Simulation summary

| compound | symmetry | case | experimental value | functional | remark | result |
|---|---|---|---|---|---|---|
| tetragonal ordered Hf0.75Zr0.25O2 | P-4m2, No. 115 | biaxial ε_∥ = -1.2%, (001) plane | - | MS2 | - | reciprocal of the direction-averaged inverse hole effective mass 1.201 m_e |
| tetragonal NaZrAsCl | P4/mmm, No. 123 | face: (0 0 1) | - | r²SCAN+rVV10, with faces that a learned potential relaxed and DFT didn't | - | E_f (5 nm NP, from slabs relaxed by MLIP, not DFT) -1.281 eV/atom |
| orthorhombic LiPdCu4 | Cmmm, No. 65 | - | - | DFT-r2SCAN | - | volumetric mass density 8.42 g/cm³; formation energy with respect to competing phases 9 meV/atom; cohesive energy E_c 3.67 eV/atom; electronic density of states at the Fermi level N(E_F) 0.26 per eV per atom |
| Hg4B6O11 | C2 | - | - | r²SCAN+rVV10 | - | volumetric mass density 6.52 g/cm³; cohesive energy E_c 5.35 eV/atom |
| Cs3Pt2Ge2Br | Cmcm | - | - | r²SCAN+rVV10 | - | volumetric mass density 5.83 g/cm³; cohesive energy E_c 3.82 eV/atom; electronic density of states at the Fermi level N(E_F) 0.21 per eV per atom |
| sodium-doped ZnTe containing 20 mol% CdTe, with a dopant concentration of 10^17 cm⁻³, grown at 800 °C and anion share 0.65 | - | - | - | VASP (PBEsol with hybrid band edges) | - | log₁₀(p/cm⁻³) 16.79; acceptor energy level 0.0457 eV; log10 of the compensating charge concentration in cm⁻³ 16.67; supersaturation (μ − μ_sat) -0.323 eV |
| tetragonal Ru2Ir4P3 | I-4m2, No. 119 | - | - | DFT-r2SCAN | - | volumetric mass density 13.89 g/cm³; cohesive energy E_c 6.14 eV/atom; electronic density of states at the Fermi level N(E_F) 0.65 per eV per atom |
| cubic magnesium silicide | - | +1.2% strain applied along the [111] axis | unstrained Mg2Si (Fm-3m): volume 21.34 Å³/atom (diffraction) | DFT-PBEsol | - | mean atomic volume 21 A^3/atom |
| NaCaC2 | Imm2 | - | - | DFT-r2SCAN | - | mean atomic volume 17 A^3/atom |
| monoclinic lithium tungstate | P2/c, No. 13 | - | Li2WO4 (C2/c): volume 10.36 Å³/atom (diffraction) | DFT-r2SCAN | - | mean atomic volume 11 A^3/atom |
| FeCoIrAl | F-43m | double counting: fixed, kelvin: 600 | - | PBEsol+DMFT at 600 K with a fixed double counting, paramagnetic | - | paramagnetic DMFT band gap 0.0 eV; largest long-lived local moment along one axis in paramagnetic DMFT 2.7 μB; largest DMFT instantaneous local moment m_inst along the spin quantisation axis 2.92 μB |
| orthorhombic Ni4AlB4 | Immm, No. 71 | - | - | DFT-r2SCAN | - | mean atomic volume 9 A^3/atom |
| tetragonal CaBeAs2 | I4/mmm, No. 139 | - | - | DFT-r2SCAN | - | magnetization M 0.0 μB/atom |
| tetragonal Th2SnO2 | I4/mmm, No. 139 | - | - | the learned potential PET-MAD, at its own relaxed structure and not DFT's | - | volume V after geometry optimisation with a machine-learned force field 20.82 A^3/atom; MLIP formation energy (MLIP-relaxed structures) -2.785 eV/atom; formation energy with respect to competing phases, with relaxations and energies from the same ML interatomic potential -8 meV/atom |
| HfFe4Sb | F-43m | - | - | DFT-r2SCAN | - | volumetric mass density 9.97 g/cm³; formation energy with respect to competing phases 85 meV/atom; cohesive energy E_c 4.72 eV/atom; electronic density of states at the Fermi level N(E_F) 0.21 per eV per atom |
| YPd4In3 | Im-3m | - | - | r²SCAN, for the best-conducting or the mean polarisation | above a zero of ε1 at 2.51 eV that is too damped to count | energy ħω_pl of the lowest plasma resonance (highest-conductivity or mean polarisation) 12.06 eV |